At the MS0 level, tetragonal ZnMgSe2 (P-4m2, tetragonal) shows a volume of 24.7 Å³/atom. According to DFT (r2SCAN), monoclinic Au4MgBa8 (C2/m, monoclinic) has an energy above hull of 49 meV/atom, a cohesive energy of 2.92 eV/atom, a density of 5.54 g/cm³ and a formation energy with spin-orbit coupling of -0.479 eV/atom. At the DFT (r2SCAN) level, Ca2Zn5Ge3 (P-4m2) shows a states at the Fermi level of 0.33 per eV per atom. According to DFT (r2SCAN), SrNiSnAs (Cmcm) has a formation energy of -0.68 eV/atom. According to r2SCAN+rVV10, orthorhombic AgSmBaS3 (Cmcm, orthorhombic) has a volume of 24.6 Å³/atom. At the HSE06 with spin–orbit coupling level, electron transport in rhombohedral SnInCo3S2 (R-3m, rhombohedral) shows a Seebeck coefficient at 900 K (doping 1e+18 per cm³) of 231 μV/K, a Seebeck coefficient at 900 K (doping 1e+20 per cm³) of -419 μV/K and a Seebeck coefficient at 900 K (doping 1e+21 per cm³) of -253 μV/K. At the r2SCAN with HSE06 band edges level, nitrogen-site carbon (C_N) in monoclinic BeLiN (P2_1/c, monoclinic) (in the growth that favours it most) shows a formation energy with Fermi level in mid gap of 1.88 eV. At the DFT (r2SCAN) level, orthorhombic Pt3Ni3Zr2 (Pmmm, orthorhombic) shows a theoretical band gap with spin-orbit coupling of 0.00 eV. According to DFT (r2SCAN), hexagonal In4Rh2Sc3 (P-6, hexagonal) has a states at the Fermi level per eV per atom of its element (Sc 3d) of 0.54, a states at the Fermi level per eV per atom of its element (Rh 4d) of 0.42, a states at the Fermi level per eV per atom of its element (In 5s) of 0.022 and a states at the Fermi level per eV per atom of its element (In 5p) of 0.32. According to DFT (r2SCAN), V2NiPt6 (Fmmm) has a formation energy of -0.47 eV/atom. At the DFT (r2SCAN) level, tetragonal Al4AgSr2Ge3 (P-4m2, tetragonal) shows an interband ε2 (3 eV) of 19 and an interband ε2 (5 eV) of 6.0. At the DFT (r2SCAN) level, Ac2SbH3 (C2/m) shows a mean Bader basin volume (Ac) of 25.8 Å³, a mean Bader basin volume (Sb) of 44.6 Å³ and a mean Bader basin volume (H) of 10.4 Å³. According to r2SCAN shifted to the HSE06 gap with spin–orbit coupling, Rb2LiYAt6 (Fm-3m) has a refractive index at long wavelengths of 2.12, an electronic permittivity of 4.50, a refractive index at 589 nm of 2.29, a Abbe number of 6.9, an onset of direct absorption at 1 per μm of 2.87 eV and a theoretical onset above band gap of 0.07 eV. Measurements on InN (P63mc) find a bulk modulus of 125 GPa (wurtzite, X-ray diffraction). At the DFT (r2SCAN) level, indium mononitride shows a bulk modulus of 139 GPa. According to DFT (r2SCAN), orthorhombic SnAuCa4N2 (Amm2, orthorhombic) (remark: metallic, and in good metals electrons carry most of the heat) has a bulk over shear modulus of 1.80, a longitudinal sound speed of 4.41 km/s, a transverse sound speed of 2.49 km/s, a mean sound speed of 2.77 km/s, a Debye temperature of 299 K and a minimum lattice thermal conductivity of 0.69 W/(m K). According to r2SCAN+U+rVV10, Tl2AgMoCl6 (R-3m) has a band centre from the valence band top (filled shells, Mo 4d) of -2.76 eV, an electrons per atom (filled shells, Cl 3p) of 5.5 and a band centre from the valence band top (filled shells, Cl 3p) of -2.58 eV. According to DFT (r2SCAN), cubic HgMgRb2F6 (Fm-3m, cubic) has a formation energy of -2.86 eV/atom. At the DFT (r2SCAN) level, the (010) face of monoclinic UPb2TeO8 (P2_1/c, monoclinic) (terminated by O over Pb, from the bulk band edges) shows a surface ionization energy of 6.60 eV. At the r2SCAN with spin–orbit coupling level, PbFCl-type HoSF shows a undoped conductivity over relaxation time (900 K) of 0.00020 ×10¹⁸ per Ω m s. At the DFT (r2SCAN) level, CaMg2P2 (P63/mmc) shows a formation energy of -1.09 eV/atom. At the DFT (r2SCAN) level, tetragonal AgMn4Ti5 (P4/mmm, tetragonal) shows a magnetic moment of 0.21 μB/atom. In the lab, Li2SO4·H2O (P21) shows a volume of 10.33 Å³/atom (diffraction). According to HSEsol, Li2SO4·H2O (P21) has a volume of 10.1 Å³/atom. At the DFT (r2SCAN) level, cubic Rh5PtSe8 (F-43m, cubic) shows a states at Fermi level with spin-orbit coupling of 0.64 per eV per atom. At the DFT-PBEsol level, triclinic Rb2Sb2STe3 (P1, triclinic) shows a volume of 38.6 Å³/atom. At the r2SCAN+DMFT at 600 K with a fixed double counting level, hexagonal Mn3Ti2Ge (P6_3/mmc, hexagonal) (double counting: fixed, bands: r2scan, kelvin: 600) shows a magnetic ions' share of the states at the poorer edge of the gap by DMFT, taken as 0 if there is no gap or a wide band sets it of 0.00 %. According to r2SCAN+U+rVV10, trigonal Mo3CsI3Cl4 (P-31c, trigonal) has a gap slope with pressure of -5.5 meV/GPa, a theoretical gap slope with log volume of 0.07 eV, a theoretical least direct gap slope with log volume of 0.07 eV and a hydrostatic bulk modulus of 12.2 GPa. According to r2SCAN shifted to the HSE06 gap, rhombohedral Pa2PbO7 (R-3m, rhombohedral) has a refractive index at 589 nm (across c) of 2.73 and a refractive index at 589 nm (along c) of 2.85. According to HSE06 with spin–orbit coupling, monoclinic CoLaC2 (Cc, monoclinic) has a undoped Seebeck coefficient (best conducting, 300 K) of -167 μV/K, a undoped Seebeck coefficient (best conducting, 600 K) of -85 μV/K, a undoped Seebeck coefficient (best conducting, 900 K) of -58 μV/K, a undoped Seebeck coefficient (second, 300 K) of 269 μV/K, a undoped Seebeck coefficient (second, 600 K) of 108 μV/K and a undoped Seebeck coefficient (second, 900 K) of 52 μV/K. At the r2SCAN+rVV10 level, SrPt2Bi2 (P21/m) shows a shear modulus of 18 GPa and a Young's modulus of 51 GPa. According to DFT (r2SCAN), tetragonal ZnFeZr2 (P4/mmm, tetragonal) has a colour CIELAB (L*) of 75, a colour CIELAB (a*) of 0.00, a colour CIELAB (b*) of -2 and a colour CIELAB (C*) of 2. At the DFT (r2SCAN) level, trigonal Cd2SrP2 (P-3m1, trigonal) (at 300 K) shows a frequency below which heat is carried in 100 nm grains (50%) of 62 cm-1 and a frequency below which heat is carried in 100 nm grains (90%) of 122 cm-1. At the r2SCAN with HSE06 band edges level, hydrogen at an interstitial site (H_i) in hexagonal Ta7BiO19 (P-6c2, hexagonal) (in the growth that favours it most) shows a formation energy with Fermi level in mid gap of 0.10 eV.